HfWVC2 (space group R3m)
functional: SevenNet-0 (machine-learned potential)
bulk modulus: 267 GPa

HfTi2N3 (space group P-3m1)
functional: PBEsol
bulk modulus: 285 GPa

rutile VO2 (space group P42/mnm)
functional: r2SCAN
bulk modulus: 242 GPa
measured: VO2 (monoclinic M1, P21/c): bulk modulus = 194 GPa (single crystal, 300 K, single-crystal XRD equation of state)

Ti3SnC (space group Pm-3m)
functional: r2SCAN
bulk modulus: 159 GPa

AlB2-type MoB2
functional: PBEsol
bulk modulus: 321 GPa
measured: bulk modulus = 317 GPa (powder, synchrotron XRD in a diamond anvil cell to 32.1 GPa)

GdNb3Mo2H4 (space group P4/mmm)
functional: r2SCAN
bulk modulus: 171 GPa

B2 NiAl (space group Pm-3m)
functional: PBE
bulk modulus: 159 GPa
measured: bulk modulus = 158 GPa

alpha-MgSO4
functional: PBE
bulk modulus: 65 GPa
measured: bulk modulus = 64.11 GPa (neutron powder diffraction to 6.4 GPa at room temperature)

NbMo (space group P4/mmm), 3 + 3 superlattice
functional: MACE-MPA-0 (machine-learned potential)
bulk modulus: 248 GPa

Cd3HgTe4 (space group P-43m)
functional: PET-OMAD-S (machine-learned potential)
bulk modulus: 40 GPa

LiCu2Ge (space group Fm-3m)
functional: PBEsol
bulk modulus: 104 GPa

ordered Ge0.125Si0.875 (space group I-42m)
functional: PBE
bulk modulus: 85 GPa

LiY2CuGe2 (space group P21/m)
functional: r2SCAN
bulk modulus: 76 GPa

WRu2Al (space group Fm-3m)
functional: LDA
bulk modulus: 293 GPa

L21 TaNi2Ga
functional: PBEsol
bulk modulus: 214 GPa

TlBiS2 (space group R-3m), at 2 GPa
functional: PET-OMAD-S (machine-learned potential)
bulk modulus: 51 GPa
measured: TlBiS2 (R-3m): bulk modulus = 37.65 GPa (powder, equation of state under pressure)